At the WC level, the (11-20) face of chromium platinum telluride (CrPtTe2) (P-3m1) (d_slab = 6.2 Å) shows a work function φ of 4.57 eV.

According to DFT (PBEsol), the (310) surface of TaRu3C (Pm-3m) has a work function φ of 4.60 eV.

At the DFT (LDA) level, iron at the copper position in a sheet of C2 Cu1 N2 S2 (1 of 5 replaced) (remark: not the ground state) shows a work function φ of 5.73 eV.

According to DFT (PBE), the (10-10) face of titanium indium nitride (Ti2InN3) (P-3m1) (d_slab = 8.0 Å) has a work function φ of 3.64 eV.

At the r²SCAN+rVV10 level, the (001) face of lanthanum scandium magnesium antimonide (La2ScMgSb2) (P-4m2) shows a work function φ of 2.69 eV.

According to vdW-DF-cx, gallium at the germanium position (site 2 of 2) in a sheet of As1 Ge1 Se1 (1 of 8 replaced) has a work function φ of 5.70 eV.

At the DFT (LDA) level, a slab model of the (10-10) surface of Fe-Ni compound Fe2Ni (~10 Å thick ({211} of the parent cubic lattice), outermost Fe replaced by Ru) shows a work function φ of 5.12 eV.

According to DFT (r2SCAN), the (112) face of calcium silicide (Ca5Si3) (I4/mcm) has a work function φ of 2.26 eV.

According to DFT (PBE), the (103) face of strontium silver germanide (SrAg2Ge2) (I4/mmm) has a work function φ of 3.78 eV.

According to r²SCAN+rVV10, the (101) surface of LiZrGa2 (P4/mmm) has a work function φ of 3.57 eV.

At the r²SCAN+rVV10 level, the (110) surface of PtPb2 (I4/mcm) shows a work function φ of 3.96 eV.

At the DFT (PBE) level, the (11-20) face of titanium tantalum carbide (TiTaC2) (R-3m) (d_slab = 4.6 Å) shows a work function φ of 4.06 eV.

At the DFT (PBE) level, the (11-20) surface of TaSiC2 (R3m) (4.8 Å film) shows a work function φ of 4.52 eV.

At the DFT (r2SCAN) level, a two-dimensional crystal of vanadium chloride (VCl3) (remark: not the ground state) shows a work function φ of 6.41 eV.

At the DFT (r2SCAN) level, the (11-20) face of NiAs-type FeTe (d_slab = 4.0 Å) (remark: doubtful) shows a work function φ of 4.71 eV. Experimentally, FeTe (P4/nmm) has a work function of 4.43 eV (film, 10 layers, (001) face, UPS).

At the rev-vdW-DF2 level, a two-dimensional crystal of C (bilayer, 0° twist, C at the hollow site) (remark: doubtful) shows a work function φ of 4.45 eV.

At the r²SCAN+rVV10 level, the (100) face of molybdenum nitride (Mo2N) (I41/amd) shows a work function φ of 4.06 eV. In experiments on Mo2N (phase not stated), the work function is 5.33 eV.

At the DFT (PBE) level, the (111) face of B1 InSe shows a work function φ of 3.84 eV. Experiment gives InSe (R3m) a work function of 4.5 eV ((001) face, XPS secondary-electron cutoff).

According to DFT (r2SCAN), the (210) face of Pt-Be compound PtBe (Pm-3m) has a work function φ of 4.89 eV.

At the DFT (PBE) level, the (101) surface of Sc3Zr (I4/mmm) shows a work function φ of 3.03 eV.

According to DFT (LDA), a sheet of AuInSe2 has a work function φ of 4.78 eV.

According to DFT (PBEsol), the (10-10) surface of eta-MgZn2 (P63/mmc) (13.4 Å film) has a work function φ of 3.96 eV.

According to DFT (r2SCAN), a slab model of the (0001) surface of Ni (thickness ≈ 10 Å) has a work function φ of 4.92 eV.

At the DFT (PBEsol) level, the (10-10) face of hafnium titanium carbide (Hf2TiC3) (P-3m1) (d_slab = 5.5 Å) shows a work function φ of 3.79 eV.

At the DFT (r2SCAN) level, the (11-2) surface of AcThB2C2 (C2/m) shows a work function φ of 2.41 eV.

According to hybrid DFT (HSE06), the (001) surface of FeSi-type RuSi (P213) (7.0 Å film) has a work function φ of 4.77 eV.

At the DFT (LDA) level, the (100) face of gamma-TiCu (P4/nmm) (d_slab = 7.8 Å) shows a work function φ of 3.30 eV.

At the DFT (PBE) level, the (110) surface of LiLa3 (Pm-3m) shows a work function φ of 2.87 eV.

At the DFT (r2SCAN) level, the (201) face of calcium dysprosium silicide (CaDySi) (Pnma) shows a work function φ of 2.90 eV.

At the DFT (PBEsol) level, the (110) face of pyrite-type IrO2 (d_slab = 6.9 Å) shows a work function φ of 5.28 eV.

At the DFT (PBEsol) level, the (010) face of ordered NiGe0.5Si0.5 (Pmc21) (d_slab = 5.6 Å) shows a work function φ of 4.51 eV.

According to DFT (r2SCAN), the (010) face of nickel telluride (Ni3Te2) (P21/m) (d_slab = 7.6 Å) has a work function φ of 4.78 eV.